Computed values

K1 S2 Sb1 (space group C2/c, no. 15) (temperature: 300, bands: hse06, carriers: holes, doping: 19) was studied in AMSET (r2SCAN's bands fitted to HSE06's, with spin-orbit coupling), where its mobility of holes at 300 K by AMSET equals 9 cm²/(V s), its mobility of holes at 300 K by AMSET along the second-best axis equals 9 cm²/(V s), its share of polar phonons in the pure crystal's scattering of holes at 300 K equals 100 %, its rate at which polar phonons scatter holes in the pure crystal at 300 K equals 209.7 per ps, its mobility with 10¹⁹ holes per cm³ at 300 K by AMSET equals 14 cm²/(V s) and its conductivity with 10¹⁹ holes per cm³ at 300 K by AMSET equals 23 S/cm. hexagonal LiO (space group P63/mmc) was studied in revPBE+D3, where its volume equals 8.0 Å³/atom. Experimentally, it has a volume of 8.47 Å³/atom (diffraction). Mg3 O6 Te1 (space group R-3, no. 148) was studied in PET-OMAD, Reuss's bound at 300 K (on a structure that the potential relaxed and DFT didn't), where its Reuss bulk modulus at 300 K by a learned potential equals 119 GPa. The (103) facet of iridium gallium boride Ir2GaB2 (space group I4/mmm, no. 139) was studied in GGA-PBE, where its surface energy equals 1.23 J/m2. Au4 F1 Na5 O8 (space group C2/m, no. 12) was studied in r²SCAN, where its energy of formation equals -1.12 eV/atom. Within r²SCAN, Cr1 La1 O1 Se1 (space group P4/nmm, no. 129) is found to have a largest atomic moment of 3.64 μB, a magnetisation of 0.00 T and a lead of parallel spins over the best other order of -613 meV per magnetic atom. AuInGa (space group P4/nmm) was studied in r²SCAN, where its density equals 9.92 g/cm³, its energy above competing phases equals 16 meV/atom, its cohesive energy equals 3.14 eV/atom and its states at Fermi level equals 0.30 per eV per atom. The (001) facet of Cr-Fe compound CrFe2 (space group Fmmm, no. 69) (17.8 Å film) was studied in MEAM (force field) (remark: not the ground state), where its surface energy equals 2.36 J/m2. Within r²SCAN, the titanium niobium boride TiNbB4 (space group Pmmm, no. 47) is found to have a calculated band gap of 0.00 eV. C1 N1 O1 Tl1 (space group Ima2, no. 46) was studied in r²SCAN, where its density equals 5.77 g/cm³, its energy above competing phases equals 89 meV/atom and its cohesive energy equals 4.85 eV/atom. Within GGA-PBEsol, hcp Tl (at 1 GPa) is found to have a lowest optical phonon at the zone centre (negative if imaginary) of 33.92 cm⁻¹. Within PBE+D3(BJ), a 2D sheet of CdI2-type SnSe2 (4 layers) is found to have a cleavage energy of 0.37 J/m2. Br1 Cr2 I1 S2 (space group Pmm2, no. 25) was studied in r2SCAN+rVV10, where its largest atomic moment equals 2.81 μB, its magnetisation equals 0.49 T and its lead of parallel spins over the best other order equals 0.0 meV per magnetic atom. vacancy-ordered double perovskite Cs2TeCl6 (space group Fm-3m, no. 225) was studied in GGA-PBEsol (remark: without LO-TO splitting), where its top optical phonon equals 279 cm-1. In experiments on Cs2TeCl6 (Fm-3m), the highest zone-centre phonon is 289 cm⁻¹ (single crystal, Raman). Zr2CN (space group P-3m1) was studied in r²SCAN, where its density of states within about 0.2 eV of the Fermi level equals 0.300 states/eV per atom, its mean Fermi velocity equals 5.357 10⁵ m/s, its Drude plasma energy (mean over directions) equals 4.378 eV, its Drude plasma energy (in the basal plane) equals 3.653 eV, its Drude plasma energy (along c) equals 5.551 eV and its resistivity times mean free path, ρλ (mean over directions) equals 14.59 10⁻¹⁶ Ω m². Within GGA-PBEsol, C2 Ge1 W1 (space group P3m1, no. 156) (on the lattice of WSiC2) is found to have a resistivity times mean free path, ρλ (in the basal plane) of 17.26 10⁻¹⁶ Ω m² and a resistivity times mean free path, ρλ (along c) of 18.59 10⁻¹⁶ Ω m². Within LDA, rock-salt LaTe (space group Fm-3m, no. 225) is found to have a volume of 31.9 Å³/atom. As measured, it has a volume of 33.32 Å³/atom (diffraction). Within GGA-PBE, the Ru-Ir-Ni compound Ru2IrNi (space group P3m1, no. 156) is found to have an energy of formation of 0.02 eV/atom. Within PET-OMat-S (machine-learned potential), C2 Nb1 Si1 (space group P3m1, no. 156) is found to have a lowest optical phonon at the zone centre (negative if imaginary) of 138.3 cm⁻¹. Within phonons alone in PBEsol, at 300 K, the molybdenum beryllium boride MoBeB (space group P-6m2, no. 187) is found to have a mean free path of electrons at 300 K of 11.9 nm. As1 Li1 Se2 (space group Cm, no. 8) was studied in GGA-PBEsol, where its net moment equals 0.00 μB/atom. MnBr3 (space group R-3c) was studied in r²SCAN, where its energy of formation equals -0.86 eV/atom. Within r2SCAN+D4 with independent particles and HSE06's gap, SbSCl (space group C2/m) is found to have a spread of the onset of absorption between polarisations of 0.19 eV. 1.5 µm of Ga4AsP3, doped to 1e15 cm⁻³ was studied in diode avalanche simulation with ionisation coefficients from HSE06-matched PBE bands and PBE phonons, where its breakdown voltage equals 67.6 V. The (010) facet of B1 In1 N4 Sc2 (space group Cm, no. 8) (6.9 Å film) was studied in HSEsol (remark: doubtful: the cells may differ in a second way, such as a distortion that only some of them made, so their differences needn't come from the stated change), where its surface electron affinity equals 2.20 eV. fcc Al (+2% uniaxial strain along [001]) was studied in GGA-PBE, where its calculated band gap equals 0.00 eV. Experiment gives unstrained Al (Fm-3m) a band gap of 0 eV (a metal, no gap). Within r2SCAN, against HSE06's band edges, the H_i defect in strontium ruthenium hydride Sr2RuH6 (space group Fm-3m, no. 225) is found to have a defect's deepest level, from the nearer band edge of 0.90 eV, an interstitial hydrogen's donor level below the conduction-band bottom of 0.90 eV and a defect's acceptor level, above the valence-band top of 2.75 eV. Cl1 F1 Mn1 (space group Pmn21, no. 31) was studied in r²SCAN, where its largest altermagnetic splitting equals 0.27 eV, its mean altermagnetic splitting equals 0.055 eV and its lead of the best altermagnetic order over the best other equals 7.8 meV per magnetic atom. the bismuth iron oxide BiFeO3 (space group Pnma, no. 62) was studied in r2SCAN+U, where its shear modulus equals 48.6 GPa and its Young's modulus equals 131 GPa. the thallium rhodium sulfide TlRh5S8 (space group C2/m, no. 12) was studied in HSE06, where its calculated band gap equals 1.14 eV. the lithium thallium mercury selenide LiTlHgSe2 (space group I-4m2, no. 119) was studied in r2SCAN+rVV10, where its density equals 7.61 g/cm³, its energy above competing phases equals 32 meV/atom and its cohesive energy equals 2.66 eV/atom. the magnesium zinc oxide MgZn2O3 (space group I-4m2, no. 119) was studied in GGA-PBEsol, where its lowest optical phonon at the zone centre (negative if imaginary) equals 113.0 cm⁻¹, its mean lattice thermal conductivity at 300 K equals 31.02 W/(m K), its lattice thermal conductivity across the c axis at 300 K equals 34.42 W/(m K) and its mean lattice thermal conductivity at 300 K with a single isotope of each element equals 33.42 W/(m K).